- TaCoNi2 (space group Amm2): DFT-r2SCAN maximum local magnetic moment 0.67 μB, magnetization 0.00 T, magnitude of the spin polarization at the Fermi level 0.00 %, min(E_non-FM) − EFM -7 meV per magnetic atom
- ScMn3Co4Sb4 (space group P-43m): DFT-r2SCAN maximum local magnetic moment 3.82 μB, magnetization 0.46 T, magnitude of the spin polarization at the Fermi level 35 %, min(E_non-FM) − EFM 38 meV per magnetic atom
- Rb2NaCeF6 (space group Fm-3m): HSEsol (remark: the magnetic order is undecided) maximum local magnetic moment 0.92 μB, magnetization 0.06 T, min(E_non-FM) − EFM 0.0 meV per magnetic atom
- Y6ZnBi2 (space group P-62m): DFT-r2SCAN maximum local magnetic moment 0.51 μB, magnetization 0.27 T, magnitude of the spin polarization at the Fermi level 49 %, min(E_non-FM) − EFM 26 meV per magnetic atom
- B27 iron monoboride: DFT-r2SCAN maximum local magnetic moment 2.19 μB, magnetization 0.00 T, magnitude of the spin polarization at the Fermi level 0.00 %, min(E_non-FM) − EFM -11 meV per magnetic atom [lab value: ordered moment = 1.1 μB (for Fe, 4 K, magnetisation), saturation moment per atom = 0.56 μB (FeB type, bulk magnetic measurements)]
- Ba7W16SbO48 (space group P1): r2SCAN+U maximum local magnetic moment 0.46 μB, magnetization 0.18 T, min(E_non-FM) − EFM 5 meV per magnetic atom
- Zr2Fe3Ni4 (space group C2/m): r2SCAN+rVV10 (remark: the magnetic order is undecided) maximum local magnetic moment 2.54 μB, magnetization 0.76 T, magnitude of the spin polarization at the Fermi level 34 %, min(E_non-FM) − EFM 3 meV per magnetic atom
- Fe2VO5 (space group C2/c): r2SCANh (remark: the magnetic order is undecided) maximum local magnetic moment 3.87 μB, magnetization 0.00 T
- Cs16Li16Co7O28(BO3)F (space group P1): r2SCAN+U (remark: the magnetic order is undecided) maximum local magnetic moment 2.95 μB, magnetization 0.05 T, min(E_non-FM) − EFM -5 meV per magnetic atom
- Co12Zn4N3 (space group Im-3m): DFT-r2SCAN maximum local magnetic moment 1.54 μB, magnetization 0.87 T, magnitude of the spin polarization at the Fermi level 32 %, min(E_non-FM) − EFM 44 meV per magnetic atom
- LaCoSb2 (space group P4/nmm): DFT-r2SCAN maximum local magnetic moment 1.46 μB, magnetization 0.00 T, magnitude of the spin polarization at the Fermi level 0.00 %, min(E_non-FM) − EFM -23 meV per magnetic atom
- Cu2RuO6 (space group P-1): DFT-r2SCAN maximum local magnetic moment 0.39 μB, magnetization 0.00 T
- Ti3Mn3Ge2Si (space group P-62m): DFT-r2SCAN maximum local magnetic moment 3.22 μB, magnetization 0.67 T, magnitude of the spin polarization at the Fermi level 45 %, min(E_non-FM) − EFM 94.4 meV per magnetic atom
- YFeNi2Ge2 (space group P-3m1): DFT-r2SCAN maximum local magnetic moment 3.04 μB, magnetization 0.00 T, magnitude of the spin polarization at the Fermi level 0.00 %, min(E_non-FM) − EFM -37.8 meV per magnetic atom
- Lu6In5RhO18 (space group Cm): r2SCANh (remark: the magnetic order is undecided) maximum local magnetic moment 1.20 μB, magnetization 0.06 T
- UCoAl (space group P-62m): DFT-r2SCAN maximum local magnetic moment 1.79 μB, magnetization 0.39 T, magnitude of the spin polarization at the Fermi level 1 %